At the self-consistent phonons (a learned potential corrected by r²SCAN, on DFT's structure as the potential relaxed it when warm) level, Ca3SnO (R-3m) (temperature: 300) shows a lowest static phonon frequency in the supercell at 300 K (SCPH, r2SCAN-corrected potential) of 45 cm^-1, a static frequency of the softest cell-doubling mode at 300 K (SCPH, r2SCAN-corrected potential) of 45 cm^-1, a static frequency of the lowest-lying zone-centre optic mode at 300 K by SCPH with an interatomic potential corrected to the r2SCAN level of 71 cm^-1, a static frequency of the lowest zone-center optical phonon, if polar, at 300 K (SCPH, r2SCAN-corrected potential) of 71 cm^-1, an anharmonicity score σ^A at 300 K from SCPH using an r2SCAN-corrected MLIP of 0.21 and an equilibrium volume at 300 K (SCPH, r2SCAN-corrected MLIP) of 23.17 Å³ per atom. Experimentally, Ca3SnO (Pm-3m) has a volume of 22.59 Å³/atom (diffraction).

At the r2SCAN level, LiCd (Fd-3m) (fixed LiAl cell) shows a density of states N(E) averaged over approximately EF ± 0.2 eV of 0.279 states/eV per atom, an avg. Fermi velocity vF of 11.68 10⁵ m/s, a Drude ħω_p (rms average over x, y and z) of 8.105 eV and a (ρλ)_avg over directions of 9.118 10⁻¹⁶ Ω m².

At the r²SCAN+rVV10 level, ThMnAsN (P4/nmm) shows a computed Eg of 0.8 eV.

At the r²SCAN+rVV10 level, Cs3OBr (P6_3/mmc) shows a density of 4.57 g cm⁻³, a signed distance to the hull of all other phases (positive above) of -33 meV per atom and an energy of cohesion of 2.91 eV per atom.

According to DD-RSH-CAM with spin-orbit coupling, chalcopyrite BeSiAs2 has a computed Eg of 1.6 eV.

According to r²SCAN+rVV10, Sr2MnGaO5 (Ima2) has a computed smallest direct gap of 1.43 eV.

According to r²SCAN+rVV10, RhI2Br (C2/m) has a volume of 31 Å³ per atom.

At the PBEsol level, ScPt (R-3m) shows a K0 of 152 GPa.

At the Tersoff (force field) level, zincblende ZnO (-1.2% (001) biaxial strain) (remark: without LO-TO splitting) shows a highest optical phonon frequency at Γ of 727 cm^-1. Measurements on unstrained ZnO (P63mc) find a highest zone-centre phonon of 551.7 cm⁻¹ (single crystal, 10 K, inelastic neutron scattering).

According to r²SCAN, from the Fermi surface, LiCaPdGe (Pnma) has a mean free-carrier plasma frequency ωpl of 3.28 eV.

At the HSE06 level, K2Cd3Te4 (P4_2/mcm) shows a computed smallest direct gap of 1.97 eV.

According to PBEsol, hexagonal La2O2S (+4.5% (0001) biaxial strain) has a cell length a of 4.196 angstrom, a length of lattice vector c of 6.599 angstrom, a density of 5.641 g cm⁻³, a mean NN distance of 2.457 angstrom, a shortest La nearest-neighbour distance of 2.310 angstrom and a maximum first-shell bond length around lanthanum of 2.496 angstrom. Experiment gives La2O2S (A-type rare earth oxide, P-3m1) a = 4.051, c = 6.943 Å. Experiment gives unstrained La2O2S (hexagonal, P-3m1) a density of 5.75 g/cm³.